DFT results

At the r2SCAN+U level, AgMnO3 (space group Cmmm) shows a mean interband ε2 from 800 to 2500 nm of 5.0.
According to optB86b-vdW, Li2TiO3 (space group Cmmm) has a lowest optical phonon at the zone centre (negative if imaginary) of -126.2 cm⁻¹.
According to HSE06, a (100)-cut slab of RuIr2Co (~8 Å thick ({110} of the parent tetragonal lattice), outermost Ru replaced by Ni) (remark: doubtful) has a work function of 4.74 eV.
According to HSE06, TlMnF3 (space group Pm-3m) has a sizes of the largest moments within atomic spheres (Mn) of 4.27 μB. In the lab, it shows an ordered moment of 4.9 μB (for Mn, neutron powder diffraction).